| Compound | Space group | Functional | Compression modulus [GPa] | experimental value |
|---|---|---|---|---|
| LaIrIn4Ga | P4/mmm | r2SCAN | 77 | - |
| half-Heusler CoSbZr | - | HSE06+D3 | 171 | bulk modulus = 135 GPa |
| hexagonal C2SiTa | P63mc, #186 | SevenNet-l3i5 (machine-learned potential) | 183 | - |
| monoclinic Ga3Pt7 | C2/m, #12 | r2SCAN | 220 | - |